Calculated properties

Compound, Symmetry, Case, Functional, Remark, Result, experiment
Ti4C3O, Cmmm, -, PBEsol+DMFT, -, electronic specific-heat coefficient γ 5.968 mJ/(mol K²), -
ScTaGe, "P4/nmm, no. 129", -, "r²SCAN, harmonic", -, "upper-to-lower edge frequency ratio of the lowest phonon band gap (r2SCAN, 1 if no gap) 1; E_ZPE (r2SCAN) 32.3 meV per atom; vibrational entropy S_vib at 298 K (r2SCAN) 94.8 J/(mol K)", -
layered perovskite Sr2MoO4, -, under uniaxial strain of +2% in the [001] direction, PBEsol+DMFT, -, electronic specific-heat coefficient γ 10.486 mJ/(mol K²), "Sr2MoO4 (I4/mmm): Sommerfeld coefficient = 11.97 mJ/(mol K²) (below 10 K, by heat-pulse calorimetry, on a polycrystal)"
CoPd4Pt4, "I4/mmm, no. 139", -, r2SCAN, -, E above hull 18 meV per atom; cohesive energy 4.93 eV/atom; Fermi-level density of states 0.94 per eV per atom; γ_band 19.98 mJ/(mol K²); crystal density 15.77 g/cm³; E_form (SOC) -0.056 eV/atom, -
Y3Pd2Si3, "Cmcm, no. 63", -, r2SCAN, -, E above hull 4 meV per atom; cohesive energy 5.33 eV/atom; Fermi-level density of states 0.30 per eV per atom; γ_band 5.60 mJ/(mol K²); crystal density 5.96 g/cm³, -
amorphous Hf62Ta22Si16 oxide, -, -, r²SCAN+rVV10, a learned potential made the glass, vibrational entropy S_vib at 300 K 2.33 k_B per atom; zero-point vibrational energy 74.3 meV per atom, -
YMgZnIn, "F-43m, no. 216", -, r2SCAN, -, E above hull 87 meV per atom; cohesive energy 2.79 eV/atom; Fermi-level density of states 0.25 per eV per atom; γ_band 2.32 mJ/(mol K²); crystal density 5.52 g/cm³, -
BaThBr6, "Pmma, no. 51", -, r²SCAN+rVV10, -, S_vib(50 K) 64.0 J/(mol K); S_vib(100 K) 159.2 J/(mol K); S_vib(200 K) 283.2 J/(mol K); S_vib(298 K) 360.0 J/(mol K); S_vib(600 K) 497.6 J/(mol K); S_vib(1000 K) 599.2 J/(mol K), -
SrMgPt2Al, "I-4m2, no. 119", -, r2SCAN, -, E above hull 5 meV per atom; cohesive energy 4.65 eV/atom; Fermi-level density of states 0.39 per eV per atom; γ_band 4.60 mJ/(mol K²); crystal density 8.56 g/cm³; E_form (SOC) -0.926 eV/atom, -
Mg2CdTe3, "Cc, no. 9", -, r²SCAN+rVV10, -, S_vib(50 K) 48.6 J/(mol K); S_vib(100 K) 106.8 J/(mol K); S_vib(200 K) 190.8 J/(mol K); S_vib(298 K) 246.6 J/(mol K); S_vib(600 K) 348.0 J/(mol K); S_vib(1000 K) 424.2 J/(mol K), -
fluorite-type PtAl2, Fm-3m, -, r2SCAN, -, average linear thermal expansion coefficient at 300 K 7.965 10⁻⁶/K; mean Gruneisen parameter ⟨γ⟩ (300 K) 1.544; Cp (300 K) 69.54 J/(mol K); absolute entropy at 298.15 K 87.06 J/(mol K), -
La8Sn3Te4S, "R-3m, no. 166", -, r²SCAN+rVV10, -, E above hull 28 meV per atom; cohesive energy 5.18 eV/atom; Fermi-level density of states 0.34 per eV per atom; γ_band 12.8 mJ/(mol K²); crystal density 6.21 g/cm³; E_form (SOC) -1.602 eV/atom, -
Pd7InSb2P2, "I4/mmm, no. 139", -, r2SCAN, -, E above hull 82 meV per atom; cohesive energy 4.03 eV/atom; Fermi-level density of states 0.31 per eV per atom; γ_band 8.9 mJ/(mol K²); crystal density 8.68 g/cm³; E_form (SOC) -0.444 eV/atom, -
pabstite (BaSnSi3O9), -, -, r2SCAN, -, volume V at T = 300 K 14.04 Å^3/atom; mass density at 300 K 4.09 g/cm³; static bulk modulus 119 GPa; bulk modulus K at T = 0 K 116 GPa; bulk modulus K at T = 300 K 116 GPa; heat capacity Cp at 300 K 231 J/(mol K), volume = 13.77 Å³/atom (diffraction)
HfZrAu2Ga2, "P-6m2, no. 187", -, r2SCAN, -, E above hull 24 meV per atom; cohesive energy 4.71 eV/atom; Fermi-level density of states 0.30 per eV per atom; γ_band 4.26 mJ/(mol K²); crystal density 12.16 g/cm³; E_form (SOC) -0.648 eV/atom, -
TlGdTe2, R-3m, -, r²SCAN+rVV10, -, isochoric heat capacity CV at T = 50 K 64.4 J/(mol K); isochoric heat capacity CV at T = 100 K 88.0 J/(mol K); isochoric heat capacity CV at T = 200 K 96.4 J/(mol K); isochoric heat capacity CV at T = 298 K 98.4 J/(mol K); isochoric heat capacity CV at T = 600 K 99.6 J/(mol K); isochoric heat capacity CV at T = 1000 K 99.6 J/(mol K), -
Sr2RhIrAl4, "Amm2, no. 38", -, r2SCAN, -, E above hull 22 meV per atom; cohesive energy 4.52 eV/atom; Fermi-level density of states 0.45 per eV per atom; γ_band 8.56 mJ/(mol K²); crystal density 5.42 g/cm³; E_form (SOC) -0.695 eV/atom, -
Ca7Mg2N6, "C2/m, no. 12", -, r2SCAN, -, S_vib(50 K) 20 J/(mol K); S_vib(100 K) 76 J/(mol K); S_vib(200 K) 213 J/(mol K); S_vib(298 K) 327 J/(mol K); S_vib(600 K) 564 J/(mol K); S_vib(1000 K) 750 J/(mol K), -
La2Te4SeS, "Amm2, no. 38", -, r²SCAN+rVV10, -, cohesive energy 4.49 eV/atom; Fermi-level density of states 0.16 per eV per atom; γ_band 2.96 mJ/(mol K²); crystal density 6.37 g/cm³; E_form (SOC) -1.458 eV/atom, -
Pd2Cu9Au, P4/mmm, -, r2SCAN, -, E above hull 1 meV per atom; cohesive energy 3.97 eV/atom; Fermi-level density of states 0.28 per eV per atom; γ_band 8.0 mJ/(mol K²); crystal density 10.79 g/cm³; E_form (SOC) -0.089 eV/atom, -
CuCdGaS3, "Cm, no. 8", -, r2SCAN, -, lowest optical phonon frequency at Γ (imaginary shown as negative) 57.97 cm^-1; average linear thermal expansion coefficient at 300 K 7.609 10⁻⁶/K; mean Gruneisen parameter ⟨γ⟩ (300 K) 0.929; Cp (300 K) 137.10 J/(mol K); absolute entropy at 298.15 K 194.58 J/(mol K), -
NbFeP, Pnma, -, PBEsol+DMFT, -, electronic specific-heat coefficient γ 2.334 mJ/(mol K²), -
LaRu2Ge2, "I4/mmm, no. 139", "(100) facet, thickness t = 4.3 Å", PBEsol+DMFT, -, electronic specific-heat coefficient γ 22.065 mJ/(mol K²), -
Zn2Al3CrO8, "R-3m, no. 166", -, r²SCAN+U, -, S_vib(50 K) 4 J/(mol K); S_vib(100 K) 29 J/(mol K); S_vib(200 K) 106 J/(mol K); S_vib(298 K) 189 J/(mol K); S_vib(600 K) 386 J/(mol K); S_vib(1000 K) 553 J/(mol K), -